Calculations on Ag8Ga (space group I4/mmm) with DFT (PBEsol) (remark: without LO-TO splitting) yield a top zone-centre optical mode of 159 cm^-1. With r2SCAN meta-GGA, we obtain for Mg3MoO6 (space group R3) a V/N of 10.5 Å³ per atom. With r2SCAN meta-GGA, we obtain for Ba3Cu4Si2 (space group P-62m) a net magnetization of 0.00 μB per atom. With r2SCAN+rVV10, we obtain for CsPuSnTe3 (space group P21/m) a me* along b of 8.2 m_e. With r2SCAN+rVV10, we obtain for PSe3Te3Y8 (space group R-3m) an Y 4d orbital occupancy per atom of 2.2, a centroid of the occupied Y 4d PDOS (EF = 0) of -3.05 eV, a P 3p orbital occupancy per atom of 3.9, a centroid of the occupied P 3p PDOS (EF = 0) of -3.57 eV, a Te 5s orbital occupancy per atom of 1.6 and a centroid of the occupied Te 5s PDOS (EF = 0) of -12.67 eV. Calculations on the Ge(100)–Ta2Co interface with r2SCAN meta-GGA yield an interface energy per unit area of 0.79 J/m2. Calculations on tetragonal bismuth oxide bromide (at 600 K) with r2SCAN+rVV10 yield a κph of 1.7 W/(m K), a lattice thermal conductivity κl in the absence of isotopic disorder of 1.7 W/(m K), a lattice thermal conductivity at a grain size of 100 nm of 1.5 W/(m K), a lattice thermal diffusivity αL of 0.88 mm²/s, a heat capacity at constant volume (Cv) of 1.93 MJ/(m³ K) and a heat-capacity-weighted anharmonic linewidth (% of frequency) of 7.7. Calculations on MoRu2 (space group P63/mmc) with r2SCAN meta-GGA yield a bulk resistivity times mean free path along the axis where the product is largest of 10.7 ×10⁻¹⁶ Ω m². Calculations on BaOSeZn (space group Cmcm) (at 300 K) with r2SCAN meta-GGA yield a median phonon group velocity (heat-carrying modes, minimum-κ direction) of 1.8 km/s and a median τph (heat carriers, lowest-κ direction) of 9.9 ps. With MS-B86bl, we obtain for corundum-type vanadium(III) oxide (space group R-3c) (-1% biaxial strain in the (11-20) plane) a density of states within about 0.2 eV of the Fermi energy of 0.371 states/eV per atom, a spin polarization near the Fermi level of 100 % and a maximum site-projected spin moment of 1.915 Bohr magnetons. As measured, unstrained V2O3 (R-3c) has an ordered moment of 1.2 μB (for V). With r2SCAN meta-GGA, we obtain for RuSc2Zn2 (space group I4/mmm) a Sc 3d orbital occupancy per atom of 2.0, a centroid of the occupied Sc 3d PDOS (EF = 0) of -2.21 eV, a Ru 4d orbital occupancy per atom of 7.5, a centroid of the occupied Ru 4d PDOS (EF = 0) of -2.42 eV, a Zn 3d orbital occupancy per atom of 10 and a centroid of the occupied Zn 3d PDOS (EF = 0) of -7.82 eV. With r2SCAN meta-GGA, we obtain for Ga4Pt7Y3 (space group C2/m) a Fermi-level density of states g(EF) in the presence of SOC of 0.39 per eV per atom. Calculations on CBr4 (space group C2/c) (at 8 GPa) with rVV10 yield a V/N of 21.5 Å³ per atom. Calculations on S (space group P32) with MS0 yield a computed largest Eg near the Fermi energy of 2.662 eV and a computed E_gap (HOMO-LUMO) of 2.662 eV. As measured, S (native sulfur, Fddd) has a band gap of 2.6 eV (approximate). Calculations on CrUS3 (space group Pnma) with r2SCAN meta-GGA yield a Cr-site Vzz of 0.94 ×10²¹ V/m², an electric field gradient asymmetry η at the chromium nucleus of 0.07, a Cr NQCC (absolute value) of 3.42 MHz and a highest-frequency Cr NQR line of 1.71 MHz. With r2SCAN meta-GGA, we obtain for AlGeSc (space group Pnma) an imaginary part of the interband dielectric function at 3 eV of 18 and an imaginary part of the interband dielectric function at 5 eV of 12. With r2SCAN meta-GGA, we obtain for Ho2O4SeSi (space group Pbcm) a V/N of 13.8 Å³ per atom. Calculations on an Al atom occupying a Si lattice site in orthorhombic zinc silicon nitride (in the growth that favours it most) with r2SCAN with HSE06 band edges (remark: further charges may be stable) yield a formation energy (charge +1, Fermi level at VBM) of 3.05 eV, a formation energy (charge 0, Fermi level at VBM) of 2.74 eV and a formation energy (charge -1, Fermi level at VBM) of 3.42 eV. With r2SCAN + spin-orbit coupling, we obtain for LuNaP2S6 (space group P-1) a SOC-induced valence-band spin splitting of 0.00 meV, a k-linear spin-splitting coefficient of the valence band of 0.00 eV Å, a spin splitting ΔCB of 0.00 meV and a spin-splitting coefficient αCB of 0.00 eV Å. With PET-OMat-S+D3(BJ) (machine-learned potential), we obtain for HgLi2S2Se2Si (space group Fmm2) a polycrystalline shear modulus in the Voigt-Reuss-Hill approximation of 16.77 GPa, a Young's modulus (Voigt–Reuss–Hill average) of 44.39 GPa, a ν (Hill average) of 0.323, a longitudinal sound velocity vl (polycrystalline) of 3.794 km/s, a polycrystalline shear wave velocity of 1.939 km/s and an elastic Debye temperature θD of 232.2 K. Calculations on CrPt3Si4Y2 (space group P-4m2) with PBEsol+DMFT yield a largest long-lived d-shell local moment in the paramagnetic state of 2.817 Bohr magnetons and a maximum instantaneous local moment of a d shell of 3.232 Bohr magnetons. With r2SCAN meta-GGA, we obtain for CaNp2O8Sr (space group P2/c) a conduction-band effective mass of 9.60 m_e. Calculations on AlNaO4Si (space group I-4) with HSE06 hybrid DFT yield a computed minimum direct band gap of 6.636 eV. Calculations on 15R-zinc sulphide with r2SCAN meta-GGA yield a Zn 3d orbital occupancy per atom of 10, a normalized first moment of the occupied Zn 3d projected density of states about the VBM of -6.14 eV, a S 3p orbital occupancy per atom of 5.2 and a normalized first moment of the occupied S 3p projected density of states about the VBM of -2.63 eV. With WC, we obtain for the Pb3S2Se(010) surface (space group P21/m) (6.3 Å film) a computed band gap Eg of 0.70 eV. Calculations on alpha-NaFeO2-type HfN2Sr (space group R-3m) (at 300 K) with r2SCAN meta-GGA yield a frequency below which phonons contribute 50% of κL in 100 nm grains of 122 cm^-1 and a frequency below which phonons contribute 90% of κL in 100 nm grains of 246 cm^-1. Calculations on C6H10O6 (space group C2) (at 4 GPa) with r2SCAN meta-GGA yield a computed minimum direct band gap of 4.575 eV. Calculations on Cr4V5 (space group I4/mmm) with r2SCAN meta-GGA yield an average volume of vanadium atoms by Bader partitioning of 11.9 Å³ and an average volume of chromium atoms by Bader partitioning of 13.4 Å³. Calculations on the Po self-interstitial in polonium dioxide (space group Fm-3m) with HSE06 hybrid DFT yield a trap level Et − Ev (6+/4+) of 0.85 eV, a trap depth Ec − Et (6+/4+) of 1.73 eV, a trap level Et − Ev (4+/2+) of 1.50 eV and a trap depth Ec − Et (4+/2+) of 1.09 eV. Calculations on Bi2ClO4Sm (space group P4/mmm) with r2SCAN meta-GGA yield a V/N of 17.2 Å³ per atom. In the lab, it shows a volume of 16.90 Å³/atom (diffraction). With r2SCAN meta-GGA, we obtain for Ba5N3Rh3 (space group P-62m) a shortest Rh–N distance of 1.89 Å and a shortest Ba–N distance of 2.84 Å. Calculations on Li3PaV2S6 (space group C2/m) with r2SCAN meta-GGA yield a mean-field ordering temperature of 285 K and a Weiss temperature θW of -267 K.